Pd2PtCu [P4/mmm] by DFT (r2SCAN) => calculated density 13.77 g/cm^3, E_compound − E_competing phases 15 meV/atom, cohesive energy of the solid 4.52 eV/atom, N(EF) 0.96 per eV per atom
SrS4O13 [C2/c] by r2SCAN+rVV10 (remark: without LO-TO splitting) => highest Γ-point phonon frequency 1417 cm-1
Pa2W2O11 [C2/m] by DFT (r2SCAN) => atomic volume 19.6 Å³/atom
MnAs (manganese arsenide) [F-43m] by DFT (r2SCAN) => maximum magnetic moment on an individual atom 3.93 μ_B, saturation magnetisation μ_0M_s 1.00 T, magnitude of the spin polarization at the Fermi level 100 % [measured: MnAs (P63/mmc): ordered moment 3.3 μB (for Mn, at 4 K, by neutron diffraction); MnAs (hexagonal, P63/mmc): saturation magnetisation 0.842 T]
TaNbC [P3m1], using the TaNbN cell parameters by rVV10 => electronic density of states near the Fermi level (within about 0.2 eV) 0.291 states/eV per atom, average Fermi velocity 3.540 10⁵ m/s
InAsAlP3 [P3m1] by DFT-PBEsol => formation energy from the elements -0.09 eV/atom
δ-tungsten carbide by DFT-PBEsol => atomic volume 10.3 Å³/atom [measured: volume 10.38 Å³/atom (300 K, diffraction)]
Ca3Zr3Sn2C2 [P-4m2], -1% biaxial strain in the (100) plane by SevenNet-0 (machine-learned potential) => strain-induced change in total energy 1.926 meV/atom, ⟨σ∥⟩ (tension positive) -1.505 GPa